When CrN₂ (chromium dinitride) (No. 194) is calculated with r2SCAN, quasi-harmonic to first order, at constant pressure, with the electrons' part, if any, the heat capacity at constant pressure at room temperature (r2SCAN) is 40.5 J/(mol K).

We ran PBEsol+DMFT on the (10-10) surface of NbMo2 (P-3m1) (7.8 Å film) and found that its γ is 7.680 mJ/(mol K²).

We ran DFT-r2SCAN on Eu₄Ge₄O₁₁ (No. 35) and found that its energy above the convex hull is 149 meV per atom, its E_coh per atom is 5.27 eV per atom, its DOS at EF is 0.97 per eV per atom, its band value of the electronic specific heat coefficient is 43.5 mJ/(mol K²) and its ρ is 7.77 g/cm3.

When Cd₂Pt₆B (No. 225) (element: B) is calculated with a learned potential, harmonic, on a structure that the potential relaxed and DFT didn't, the first phononic band gap edge ratio from a machine-learned interatomic potential (upper/lower, 1 when there is no gap) is 2.77, the zero-point vibrational energy (ZPVE) from a machine-learning interatomic potential is 31.6 meV per atom, the vibrational contribution to the entropy at T = 298 K (ML potential) is 335.7 J/(mol K), the B phonon band center (MLIP) is 577 cm⁻¹ and the single-axis rms vibrational amplitude of boron at 298 K with a machine learning interatomic potential is 0.077 Å.

When CuPdZr₂ (No. 123) is calculated with PBEsol+DMFT, the γ is 11.696 mJ/(mol K²).

When Ir₃TaY₂ (No. 194) is calculated with DFT-r2SCAN, the energy above the convex hull is 0.0 meV per atom, the E_coh per atom is 7.17 eV per atom, the DOS at EF is 0.63 per eV per atom, the band value of the electronic specific heat coefficient is 8.88 mJ/(mol K²), the ρ is 13.83 g/cm3 and the formation enthalpy with spin-orbit coupling is -0.913 eV per atom.

When FeScB₂ (No. 62) is calculated with DFT-r2SCAN, the energy above the convex hull is 89 meV per atom, the E_coh per atom is 5.86 eV per atom, the DOS at EF is 0.18 per eV per atom, the band value of the electronic specific heat coefficient is 1.68 mJ/(mol K²) and the ρ is 4.99 g/cm3.

When La4PtAl (P21/m) is calculated with DFT-r2SCAN, the energy above the convex hull is 78 meV per atom, the E_coh per atom is 4.72 eV per atom, the DOS at EF is 0.99 per eV per atom, the band value of the electronic specific heat coefficient is 13.98 mJ/(mol K²), the ρ is 7.27 g/cm3 and the formation enthalpy with spin-orbit coupling is -0.544 eV per atom.

We ran r2SCAN, quasi-harmonic to first order, at constant pressure, with the electrons' part, if any on Ga4AsP3 (P-43m) and found that its heat capacity at constant pressure at room temperature (r2SCAN) is 177.6 J/(mol K).

When C11b Cr2Al (I4/mmm) is calculated with PBEsol+DMFT, the γ is 9.885 mJ/(mol K²).

When TiAlFeO₅ (No. 36) is calculated with r2SCAN+U, the Cv (T = 50 K) is 10.4 J/(mol K), the Cv (T = 100 K) is 44.8 J/(mol K), the Cv (T = 200 K) is 107.2 J/(mol K), the Cv (T = 298 K) is 142.4 J/(mol K), the Cv (T = 600 K) is 181.6 J/(mol K) and the Cv (T = 1000 K) is 192.8 J/(mol K).

When MgAg7Zn5 (Imm2) is calculated with DFT-r2SCAN, the energy above the convex hull is 27 meV per atom, the E_coh per atom is 2.29 eV per atom, the DOS at EF is 0.29 per eV per atom, the band value of the electronic specific heat coefficient is 9.0 mJ/(mol K²) and the ρ is 8.53 g/cm3.

We ran r2SCAN, harmonic on GaY₅S₄ (No. 87) (element: Y) and found that its ω_upper/ω_lower of the lowest phonon gap (r2SCAN, 1 if none) is 1.09, its ZPVE (r²SCAN) is 34.6 meV per atom, its vib. entropy (298 K, r2SCAN) is 306 J/(mol K), its yttrium phonon band centre ωav (r2SCAN) is 139 cm⁻¹, its Y-sublattice mean force constant at the r2SCAN level is 114 N/m and its r2SCAN rms vibrational amplitude of Y per Cartesian direction at 0 K is 0.0391 Å.

We ran PET-OMAD-S (machine-learned potential) on Nb (Im-3m) and found that its mean linear thermal expansivity at room temperature is 8.255 10⁻⁶/K, its mean Gruneisen parameter ⟨γ⟩ (300 K) is 1.606, its constant-pressure heat capacity (Cp) at room temperature is 24.30 J/(mol K) and its entropy at 298.15 K is 37.33 J/(mol K). As measured, Nb (Im-3m) has a linear thermal expansion coefficient of 7.1 10⁻⁶/K (295 K), a Grüneisen parameter of 1.68 (at normal volume (V/V0 = 1)), a heat capacity of 25.3 J/(mol K) (annealed) and a standard entropy of 36.4 J/(mol K) (bcc, 298.15 K).

When ZrMo2O8 (C2/c) is calculated with DFT-r2SCAN, the vibrational contribution to the entropy at 50 K is 16 J/(mol K), the vibrational contribution to the entropy at 100 K is 54 J/(mol K), the vibrational contribution to the entropy at 200 K is 138 J/(mol K), the vibrational contribution to the entropy at 298 K is 208 J/(mol K), the vibrational contribution to the entropy at 600 K is 366 J/(mol K) and the vibrational contribution to the entropy at 1000 K is 497 J/(mol K). When ZrMo2O8 (cubic, Pa-3) is measured, the standard entropy is 254.3 J/(mol K) (298.15 K, small chemical and phase impurities present).

We ran DFT-r2SCAN on Sc₄SiSeS₂ (No. 10) and found that its energy above the convex hull is 24 meV per atom, its E_coh per atom is 5.39 eV per atom, its DOS at EF is 0.36 per eV per atom, its band value of the electronic specific heat coefficient is 6.80 mJ/(mol K²) and its ρ is 3.81 g/cm3.